First-principles data

hybrid DFT (HSE06) gives PbFCl-type LaSeF [P4/nmm] a theoretical band gap of 1.99 eV. In experiments on it, the band gap is 2.2 eV.
hybrid DFT (HSE06) gives Be1 Te2 Zn1 [Pmc2<sub>1</sub>] a theoretical band gap of 2.44 eV.
DFT (r2SCAN) gives Fe6Zn2C [Fm-3m] a density of 7.70 g/cm³, an energy above competing phases of 78 meV/atom, a cohesive energy of 4.22 eV/atom and a states at Fermi level of 0.49 per eV per atom.
r2SCAN+rVV10 gives C<sub>15</sub>H<sub>20</sub>N<sub>2</sub>O<sub>2</sub> [C2] a volume of 8.6 Å³/atom.
hybrid DFT (HSE06) predicts that ReIn2H5 [I4mm] has a theoretical band gap of 1.67 eV.
DFT (PBEsol) predicts that Sc2TiGaC [P4/mmm] has a formation energy of -0.68 eV/atom.
Boltzmann equation in r2SCAN predicts that PmCu2BS4 [I-42m] has a share of the lattice thermal conductivity that is tunnelling between modes at 300 K by the Boltzmann equation in r2SCAN of 10.89 %, a ratio of the best direction's lattice thermal conductivity to the worst's at 300 K by the Boltzmann equation in r2SCAN of 1.28, a lattice thermal conductivity in its worst direction at 300 K by the Boltzmann equation in r2SCAN of 2.06 W/(m K), a mean width of the phonons, as a share of their frequency, in r2SCAN at 300 K of 5.1 % and a mean lattice thermal conductivity in r2SCAN at 300 K of 2.44 W/(m K).
DFT (PBEsol) gives Ag1 Al6 Cu1 Ta4 [C2/m] a formation energy of -0.18 eV/atom.
DFT (r2SCAN) gives CdO [R3m] (remark: may be too low, without LO-TO splitting) a highest phonon frequency of 475 cm-1.
r2SCAN+rVV10 predicts that SiO<sub>2</sub> (001) (I-42d)/Sc<sub>2</sub>O<sub>3</sub> (100) (Ia-3), lattice match 2 has a shortest distance across of 1.61 Å.
DFT (r2SCAN) predicts that As1 Li2 Rb1 S4 [I-42m] has an electron density of states mass of 0.67 m_e, an effective density of conduction states at 300 K of 1.4e+19 per cm³, a distance to the next conduction band of 2.13 eV, a hole mass of 2.6 m_e, a hole density of states mass of 5.0 m_e and an effective density of valence states at 300 K of 2.8e+20 per cm³.
DFT (r2SCAN) predicts that barium gallate [C2] has an electron density of states mass of 0.41 m_e, an effective density of conduction states at 300 K of 6.6e+18 per cm³, a distance to the next conduction band of 2.25 eV, a hole mass of 11 m_e, a hole density of states mass of 12 m_e and an effective density of valence states at 300 K of 1.1e+21 per cm³.
DFT (r2SCAN) predicts that a (010)-oriented Mg1 Y2 surface [Cmcm] (outermost layer Mg, subsurface Y) has a surface energy of 0.96 J/m2.
r2SCAN with HSE06 band edges predicts that a S-on-O substitution in rhodium(III) oxide [Pbcn] (site 8d at 0.15 0.11 0.39, in the growth that favours it most) has a formation energy with Fermi level at valence band top (charge 0) of 1.13 eV.
rSCAN gives Ge1 O8 Si1 Sr4 [Cmmm] a volume of 12.5 Å³/atom.
DFT (r2SCAN) predicts that the (100) surface of In2AlAs3 [I-4m2] has a surface energy of 0.65 J/m2.
DFT (r2SCAN) predicts that a (100)-oriented tetragonal yttrium oxyfluoride surface [P4/nmm] (outermost layer a half-occupied layer of YOF, subsurface YOF, from the bulk band edges) has a surface ionization energy of 5.67 eV.
r2SCAN+rVV10 predicts that Tl3Sn2TaS6 [C2/m] has an electrons per atom (filled shells, Tl 6s) of 1.9, a band centre from the valence band top (filled shells, Tl 6s) of -5.41 eV, an electrons per atom (filled shells, Tl 6p) of 1.0, an electrons per atom (filled shells, Sn 5s) of 1.8, a band centre from the valence band top (filled shells, Sn 5s) of -5.91 eV and an electrons per atom (filled shells, Sn 5p) of 1.6.
r2SCAN+U gives Fe1 Mg30 O32 Zn1 [P4/mmm] (at 600 K) a median free path (heat carriers) of 94 nm, a median speed (heat carriers) of 5.9 km/s and a median lifetime (heat carriers) of 17 ps.
DFT (r2SCAN) predicts that a (0001)-oriented tantalum surface [P6<sub>3</sub>/mmc] (13.7 Å film) has a work function of 3.24 eV. In the lab, Ta (bcc, Im-3m) shows a work function of 4.19 eV.
DFT (r2SCAN) gives Co1 Cu1 Ni1 [Imm2] a formation energy of 0.09 eV/atom.
BEEF-vdW gives ErZn5 [P6/mmm] (remark: doubtful: it includes the strain energy of another functional's geometry) a formation energy of -0.23 eV/atom.
r2SCAN+rVV10 with HSE06 band edges gives interstitial Cu in monoclinic As2Se3 [P21/c] (in the growth that favours it most) a formation energy with Fermi level at valence band top (charge +2) of -0.47 eV, a formation energy with Fermi level at valence band top (charge +1) of -0.49 eV and a formation energy with Fermi level at valence band top (charge -1) of 2.72 eV.
r2SCAN with HSE06 band edges gives LuV/a-ZrO<sub>2</sub> (remark: a learned potential made the glass; doubtful) a hole barrier of 4.32 eV.
r2SCAN+U predicts that Fe1 O7 Sb1 Sr3 [I4mm] has a mean Bader charge (Sr) of 1.61 e, a mean Bader charge (Fe) of 1.85 e, a mean Bader charge (Sb) of 3.10 e and a mean Bader charge (O) of -1.40 e.
SevenNet-0 (machine-learned potential) predicts that Ca1 F5 Fe1 [Immm] has a shear modulus (Hill average) of 30.45 GPa, a Young's modulus (Hill average) of 79.49 GPa, a highest zone-centre vibration of the computed cell of 586.3 cm⁻¹, a Poisson's ratio (Hill average) of 0.305, a longitudinal speed of sound in a polycrystal of 6.074 km/s and a transverse speed of sound in a polycrystal of 3.217 km/s.
r2SCAN+D3(BJ)-ATM gives Ba2 Ga1 Nb1 O6 [Fm-3m] (+3% biaxial strain in the (111) plane) a lowest optical phonon at the zone centre (negative if imaginary) of 114.4 cm⁻¹, a mean electronic relative permittivity of 4.752, a long-wavelength refractive index (mean over directions) of 2.180 and a birefringence (extraordinary less ordinary index) of -0.025.
hybrid DFT (HSE06) predicts that a K-on-Si substitution in 4H-silicon carbide (site 2a at 0 0 0) has a transition level above valence band (-2/-3) of 2.45 eV and a transition level below conduction band (-2/-3) of 0.69 eV.
r2SCAN with HSE06 band edges predicts that an Al interstitial in Al6 F21 Na1 Rb2 [C2] (remark: By its imaginary polar vibration the perfect crystal would distort at 0 K, and these numbers are for the undistorted form) has an emission width at 300 K (hole capture at charge 0) of 0.67 eV.
DFT (r2SCAN) gives Ni5 Pd1 Pt6 [Immm] a net magnetic moment of 0.58 μB/atom.
DFT (LDA) predicts that Cr1 Ni2 [P6<sub>3</sub>/mmc] (on the lattice of CrRh2) has a net magnetic moment of 0.00 μB/atom.
DFT (r2SCAN) predicts that B1 C7 Cu8 O40 Sr16 [P1] has a states at the Fermi level per eV per atom of its element (Sr 4d) of 0.001, a states at the Fermi level per eV per atom of its element (Cu 3d) of 0.20, a states at the Fermi level per eV per atom of its element (B 2p) of 0.00, a states at the Fermi level per eV per atom of its element (C 2p) of 0.00 and a states at the Fermi level per eV per atom of its element (O 2p) of 0.057.